DFT results

Formula; Symmetry; Theory; Remark; Result; observed
Ru2MoV3; Cmmm, #65; r²SCAN; -; "second-order elastic constant C11 413 GPa; second-order elastic constant C12 213 GPa; second-order elastic constant C13 161 GPa; second-order elastic constant C22 414 GPa; second-order elastic constant C23 159 GPa; second-order elastic constant C33 466 GPa"; -
Nb2AgSe4S2; C2/m, #12; r2SCAN+rVV10; -; "second-order elastic constant C11 39.1 GPa; second-order elastic constant C12 11.1 GPa; second-order elastic constant C13 20.7 GPa; second-order elastic constant C22 166 GPa; second-order elastic constant C23 26.3 GPa; second-order elastic constant C33 111 GPa"; -
HgCu2GeTe3S; Cm, #8; r2SCAN+rVV10; -; "second-order elastic constant C44 32.2 GPa; second-order elastic constant C55 31.3 GPa; second-order elastic constant C66 15.5 GPa; second-order elastic constant C15 -2.2 GPa; second-order elastic constant C25 0.5 GPa; second-order elastic constant C35 -2.3 GPa"; -
PdRu3Ti4; Pmmm, #47; r²SCAN; -; "second-order elastic constant C44 48.6 GPa; second-order elastic constant C55 81.2 GPa; second-order elastic constant C66 78.0 GPa"; -
L12 CuPd3; -; r²SCAN; -; "second-order elastic constant C11 222 GPa; second-order elastic constant C12 159 GPa; second-order elastic constant C44 75.3 GPa"; -
Cu4PdTa; F-43m, #216; r²SCAN; -; "second-order elastic constant C11 318 GPa; second-order elastic constant C12 143 GPa; second-order elastic constant C44 93.0 GPa"; -
AuPdF6; P2_1/c, #14; r²SCAN; -; "second-order elastic constant C44 3.0 GPa; second-order elastic constant C55 5.4 GPa; second-order elastic constant C66 38.8 GPa; second-order elastic constant C15 0.3 GPa; second-order elastic constant C25 -3.4 GPa; second-order elastic constant C35 3.3 GPa"; -
Y5AsSe4; Immm, #71; r²SCAN; -; "second-order elastic constant C44 24.1 GPa; second-order elastic constant C55 87.5 GPa; second-order elastic constant C66 24.5 GPa"; -
AuSb5; C2/m; r2SCAN+rVV10; -; "second-order elastic constant C44 21.9 GPa; second-order elastic constant C55 21.4 GPa; second-order elastic constant C66 24.4 GPa; second-order elastic constant C15 0.1 GPa; second-order elastic constant C25 -0.7 GPa; second-order elastic constant C35 2.2 GPa"; -
FeCoLaCaO6; Pc, #7; r2SCAN+U; -; second-order elastic constant C46 0.8 GPa; -
ordered Ga0.75Al0.25; Cmmm, #65; r²SCAN; elastically unstable; "second-order elastic constant C11 71.7 GPa; second-order elastic constant C12 62.1 GPa; second-order elastic constant C13 61.1 GPa; second-order elastic constant C22 70.3 GPa; second-order elastic constant C23 62.8 GPa; second-order elastic constant C33 70.8 GPa"; -
TiCuPSe5; P-1, #2; r2SCAN+rVV10; -; "second-order elastic constant C45 0.8 GPa; second-order elastic constant C46 0.9 GPa; second-order elastic constant C56 2.7 GPa"; -
AgGaSnTe4; I-4; r2SCAN+rVV10 and r2SCAN; -; "second-order elastic constant C11 42.3 GPa; second-order elastic constant C12 19.0 GPa; second-order elastic constant C13 27.1 GPa; second-order elastic constant C33 46.5 GPa; second-order elastic constant C44 23.2 GPa; second-order elastic constant C66 18.6 GPa"; -
NbMnLaBaO6; P1, #1; r2SCAN+U; -; "second-order elastic constant C45 -4.0 GPa; second-order elastic constant C46 1.5 GPa; second-order elastic constant C56 -10.0 GPa"; -
AlZn4Pt5; P4/mmm, #123; r²SCAN; -; "second-order elastic constant C11 339 GPa; second-order elastic constant C12 104 GPa; second-order elastic constant C13 161 GPa; second-order elastic constant C33 249 GPa; second-order elastic constant C44 80.5 GPa; second-order elastic constant C66 62.8 GPa"; -
indium(I) sulfide; R-3m, #166; r2SCAN+rVV10; -; "second-order elastic constant C11 51.5 GPa; second-order elastic constant C12 31.7 GPa; second-order elastic constant C13 35.8 GPa; second-order elastic constant C33 70.8 GPa; second-order elastic constant C44 25.2 GPa; second-order elastic constant C14 4.6 GPa"; -
GaAu3Ca2; Pmm2, #25; r²SCAN; -; "second-order elastic constant C44 14.1 GPa; second-order elastic constant C55 22.5 GPa; second-order elastic constant C66 23.7 GPa"; -
lanthanum gallium silicate; P3, #143; r²SCAN; -; second-order elastic constant C15 -6.2 GPa; -
Al4Au4Y3; Immm, #71; r²SCAN; -; "second-order elastic constant C11 180 GPa; second-order elastic constant C12 95.7 GPa; second-order elastic constant C13 66.4 GPa; second-order elastic constant C22 146 GPa; second-order elastic constant C23 64.3 GPa; second-order elastic constant C33 187 GPa"; -
indium; R-3m, #166; r²SCAN; -; "second-order elastic constant C11 51.0 GPa; second-order elastic constant C12 29.1 GPa; second-order elastic constant C13 34.1 GPa; second-order elastic constant C33 73.5 GPa; second-order elastic constant C44 25.2 GPa; second-order elastic constant C14 12.2 GPa"; -
Rh5LaSi2; Immm, #71; r²SCAN; -; "second-order elastic constant C11 242 GPa; second-order elastic constant C12 137 GPa; second-order elastic constant C13 130 GPa; second-order elastic constant C22 298 GPa; second-order elastic constant C23 151 GPa; second-order elastic constant C33 246 GPa"; -
AlRbCs2As2; Ibam, #72; r2SCAN+rVV10; -; "second-order elastic constant C11 28.8 GPa; second-order elastic constant C12 9.1 GPa; second-order elastic constant C13 5.2 GPa; second-order elastic constant C22 32.4 GPa; second-order elastic constant C23 11.8 GPa; second-order elastic constant C33 51.2 GPa"; -
α-tellurium dioxide; P4_12_12, #92; r²SCAN; -; "second-order elastic constant C11 52.1 GPa; second-order elastic constant C12 46.4 GPa; second-order elastic constant C13 18.4 GPa; second-order elastic constant C33 89.7 GPa; second-order elastic constant C44 26.6 GPa; second-order elastic constant C66 60.7 GPa"; C11 = 55.7 GPa (single crystal), C12 = 48.6 GPa (paratellurite, 298 K), C13 = 21.2 GPa (paratellurite, 298 K), C33 = 108.5 GPa, C44 = 27 GPa (paratellurite, single crystal, 293 K), C66 = 66.3 GPa (paratellurite)
In2Zn2Mg3; C2/m, #12; r²SCAN; -; "second-order elastic constant C44 26.6 GPa; second-order elastic constant C55 20.7 GPa; second-order elastic constant C66 23.7 GPa; second-order elastic constant C15 5.4 GPa; second-order elastic constant C25 2.2 GPa; second-order elastic constant C35 -4.5 GPa"; -
NiTa2Si2; C2/m, #12; r²SCAN; -; "second-order elastic constant C44 141 GPa; second-order elastic constant C55 124 GPa; second-order elastic constant C66 136 GPa; second-order elastic constant C15 16.8 GPa; second-order elastic constant C25 -5.2 GPa; second-order elastic constant C35 -1.6 GPa"; -
Ti5Cr2O13; P-1, #2; r2SCAN+U; -; "second-order elastic constant C24 -22.7 GPa; second-order elastic constant C25 -18.1 GPa; second-order elastic constant C26 2.0 GPa; second-order elastic constant C34 -17.5 GPa; second-order elastic constant C35 0.7 GPa; second-order elastic constant C36 22.2 GPa"; -
C14H13Ag2NO5P2; P-1, #2; r2SCAN+rVV10; -; "second-order elastic constant C45 -1.5 GPa; second-order elastic constant C46 0.0 GPa; second-order elastic constant C56 1.2 GPa"; -
triiron aluminide; Immm, #71; r²SCAN; -; "second-order elastic constant C11 199 GPa; second-order elastic constant C12 126 GPa; second-order elastic constant C13 150 GPa; second-order elastic constant C22 307 GPa; second-order elastic constant C23 33.5 GPa; second-order elastic constant C33 292 GPa"; -
Ga3WTi4; I4/mmm, #139; r²SCAN; -; "second-order elastic constant C11 256 GPa; second-order elastic constant C12 47.6 GPa; second-order elastic constant C13 135 GPa; second-order elastic constant C33 175 GPa; second-order elastic constant C44 105 GPa; second-order elastic constant C66 15.3 GPa"; -
AlLi4SbO6; C2, #5; r²SCAN; -; "second-order elastic constant C44 49.5 GPa; second-order elastic constant C55 54.8 GPa; second-order elastic constant C66 107 GPa; second-order elastic constant C15 28.5 GPa; second-order elastic constant C25 -26.1 GPa; second-order elastic constant C35 1.3 GPa"; -
stibioclaudetite (SbAsO3); P21/c; r2SCAN+rVV10; -; second-order elastic constant C46 -3.7 GPa; -
CrGdOSe2; C2/m, #12; r²SCAN; -; "second-order elastic constant C11 167 GPa; second-order elastic constant C12 73.2 GPa; second-order elastic constant C13 53.9 GPa; second-order elastic constant C22 178 GPa; second-order elastic constant C23 63.7 GPa; second-order elastic constant C33 180 GPa"; -